Simulation summary

PET-MAD-S 1.6 (machine-learned potential) gives Li3Cs2At5 [#12] (remark: doubtful: it relaxed to a cell whose proportions differ from the given one's by over 8%) a wavenumber of the lowest-lying optical phonon at the Brillouin zone centre (negative if imaginary) of -37.46 cm-1.

DFT (r2SCAN) gives Zn3Rh [#194] a hyperbolic bandwidth of 0.00 eV and a mean interband ε″ (800–2500 nm) of 21.

r2SCAN + SOC predicts that C11H16Ag4I4N4 [#13] has a spin-orbit-induced spin splitting in the valence band of 0.00 meV, a valence-band spin-splitting coefficient α of 0.00 eV Å, a spin splitting of the conduction band of 0.00 meV and a CB spin-splitting coefficient α of 0.00 eV Å.

DFT (LDA) predicts that WCl6 [R-3] (at 4 GPa) has a volume of 19.8 Å^3/atom. Experiment gives WCl6 (R-3) at ambient pressure a volume of 25.50 Å³/atom (diffraction).

DFT (r2SCAN) predicts that Ga16Co3Sm4 [#123] has a volume of 17.6 Å^3/atom. As measured, Ga16Co3Sm4 (P4/mmm) has a volume of 17.81 Å³/atom (293 K, diffraction).

DFT (r2SCAN) predicts that Pt3Mg2O8 [#12] (at T = 600 K) has a lattice contribution to the thermal conductivity parallel to a of 5.4 W m⁻¹ K⁻¹, a b-axis lattice thermal conductivity of 14 W m⁻¹ K⁻¹ and a lattice thermal conductivity along the c axis of 18 W m⁻¹ K⁻¹.

r2SCAN with HSE06 band edges predicts that an O self-interstitial in AlTlSiO4 [#62] has an unpaired electron count at charge +2 of 0.00, an unpaired electron count at charge +1 of 1, an unpaired electron count at charge 0 of 0.00, an unpaired electron count at charge -1 of 1 and an unpaired electron count at charge -2 of 0.00.

DFT (r2SCAN) gives Ga2La13 [#2] a bulk modulus B of 23.1 GPa.